Simulation summary

formula  symmetry  system  method  remark  result  observed
GdO9Ta3  P2_1/m  -  r²SCAN  -  magnetic moment per atom 0.00 Bohr magnetons per atom  -
Al4Ga4Y3  Immm  -  r²SCAN  -  DOS(EF) 0.38 per eV per atom  -
GdRu2Ta  P4/mmm  -  r²SCAN  -  heat of formation -0.39 eV per atom  -
CoFeGe4  I4/mcm  -  r²SCAN  -  principal EFG component Vzz at the Ge site -5.32 ×10²¹ V/m²; EFG asymmetry parameter η at the Ge site 0.71; unsigned quadrupole coupling constant (QCC) of Ge 25.2 MHz; highest Ge NQR frequency 4.03 MHz  -
O5SeW  Cc  CB electrons  HSE06 + spin-orbit coupling  -  peak thermoelectric power factor per relaxation time at 300 K 28 ×10¹⁰ W/(m K² s); peak thermoelectric power factor per relaxation time at 600 K 41 ×10¹⁰ W/(m K² s); peak thermoelectric power factor per relaxation time at 900 K 49 ×10¹⁰ W/(m K² s)  -
P2_13 ruthenium monosilicide (100)/Fm-3m rubidium hydride (100)  -  -  r2SCAN+rVV10  -  interface separation energy 1.30 J/m^2; shortest nearest-neighbour distance across the interface 1.71 Å; interface dipole (ID) 4.06 eV  -
CTeY2  P6_3/mmc  -  r²SCAN  -  shear modulus G 61.3 GPa; Young's modulus 150 GPa; Poisson ratio 0.23; D_calc 5.87 g cm⁻³; bulk modulus (K) 91.6 GPa; universal anisotropy index (5G_V/GR + KV/KR − 6) 0.05  -
Sr2ZrPd3Sb4  P-4m2  -  r²SCAN  -  unsigned quadrupole coupling constant (QCC) of Zr 8.29 MHz; highest Zr NQR frequency 2.49 MHz  -
CeYGeCl2  P3m1  -  r2SCAN+rVV10  -  cohesion energy 4.99 eV per atom; D_calc 4.47 g cm⁻³  -
B6Co12Dy  R-3m  -  r²SCAN  metallic, and in good metals electrons carry most of the heat  Pugh ratio (K/G) 1.85; longitudinal wave velocity 6.68 km/s; shear sound velocity 3.74 km/s; mean sound velocity vm 4.17 km/s; θ_Debye 581 K; κ_min 1.7 W/m-K  -
titanium diselenide  P6_3mc  -  optB88-vdW  -  cell volume per atom 22.5 Å3/atom  TiSe2 (P-3m1): volume = 21.60 Å³/atom (diffraction)
Ba2IrO6Ti  Fm-3m  -  HSE  -  calculated band-gap energy 0.00 eV  -
Ba5Nb2.5Ta1.5O15  P-3m1  disordered solid solution  r²SCAN  -  average Nb–O bond length 1.96 Å; average Ta–O bond length 1.96 Å  -
monoclinic sodium manganese dioxide  -  -  HSE  -  calculated band-gap energy 3.64 eV  -
ScPdNi4  F-43m  -  GGA-PBEsol  -  density of states within about 0.4 eV of the Fermi energy 1.294 states/eV per atom  -
Pb0.938Fe0.062S  Fm-3m  disordered solid solution  r2SCAN+rVV10  -  cell volume per atom 25.9 Å3/atom  -
FeTi8Zn3  P4/mmm  -  r²SCAN  -  width of the hyperbolic region 0.00 eV; average interband contribution to Im(ε) in the 800–2500 nm range 29  -
IrLaZn3  Cmcm  -  r²SCAN  -  number of electrons in occupied 5d states per La atom 2.5; La 5d-band center vs. EF (occupied states) -2.55 eV; number of electrons in occupied 4f states per La atom 0.2; La 4f-band center vs. EF (occupied states) -1.71 eV; number of electrons in occupied 5d states per Ir atom 8.4; Ir 5d-band center vs. EF (occupied states) -2.35 eV  -
KH2PO4  P-1  holes  HSE06 + spin-orbit coupling  The holes are so heavy that they may hop rather than move in bands, which the calculation assumes  S (900 K, doping 1e+18 cm⁻³) 803 uV/K; S (900 K, doping 1e+19 cm⁻³) 605 uV/K; S (900 K, doping 1e+20 cm⁻³) 406 uV/K; S (900 K, doping 1e+21 cm⁻³) 206 uV/K  -
Pb3Se4Sn  C2/m  (010) surface plane, 10.7-Å-thick slab  GGA-PBEsol  -  vacuum work function 4.26 eV  -
Rb2S4SrZn2  C2/m  -  r2SCAN+rVV10  -  calculated lowest direct bandgap 2.69 eV  -
magnesium indium selenide  I-42m  -  r2SCAN+rVV10  -  me* (∥ ab) 0.16 m0; effective mass of electrons along the crystallographic c axis 0.20 m0  -
C22H22N4  P-1  -  r2SCAN+rVV10  -  minimum carbon–hydrogen bond distance d_min 1.08 Å; minimum carbon–nitrogen bond distance d_min 1.28 Å; smallest carbon–carbon separation d_min 1.38 Å  -
Hg2Cd3S4Se  R3m  -  r²SCAN  -  calculated band-gap energy 0.26 eV  -
GaMn3Ni4  I4/mmm  -  r²SCAN  -  plasma energy 5.68 eV; Fermi velocity vF (rms) 6.02 ×10⁵ m/s; ρ0 × λ 11.1 ×10⁻¹⁶ Ω m²; plasma frequency along the direction where it is lowest 5.45 eV; ωp,max 6.11 eV; product of resistivity and electron mean free path along the most favourable axis 7.76 ×10⁻¹⁶ Ω m²  -
AgCl6RbY  C2  -  HSE  -  calculated band-gap energy 1.62 eV  -
FeGeOS  P2_12_12_1  -  HSE  -  calculated lowest direct bandgap 2.36 eV  -
HfZrO4  Pc  Sc on Hf's site next to W on Hf's site, an ordered alloy  PBE0  some electrons of Sc_Hf–W_Hf(-4) may be the host's own; some electrons of Sc_Hf–W_Hf(-5) may be the host's own  (4-/5-) thermodynamic transition level above the valence band edge 5.90 eV  -
MgS3TeZn3  P3m1  -  PET-MAD-S 1.6 (machine-learned potential)  -  lowest zone-center optical phonon frequency (negative if imaginary) 42.26 cm^-1  -
Bi3LaS6  P2_1/m  CB electrons  r2SCAN + spin-orbit coupling  The undoped crystal's own electrons and holes change the coefficient by 10 μV/K or more up to 10¹⁸ per cm³ at 900 K, and the second set's often at heavier doping and lower temperature too. Those values hang on the gap, and on giving electrons and holes the same relaxation time. r2SCAN usually makes a gap too narrow. HSE06 gives these bands a gap of 1.32 eV  S (300 K, doping 1e+18 cm⁻³) -502 uV/K; S (300 K, doping 1e+19 cm⁻³) -310 uV/K; S (300 K, doping 1e+20 cm⁻³) -143 uV/K  -
IrScYZn  F-43m  -  LAK  -  density of states within about 0.2 eV of the Fermi energy 0.533 states/eV per atom; average band velocity magnitude at EF 5.812 10⁵ m/s  -
AgAuBa2P2  P-6m2  -  r2SCAN+rVV10  -  bulk modulus B 63 GPa  -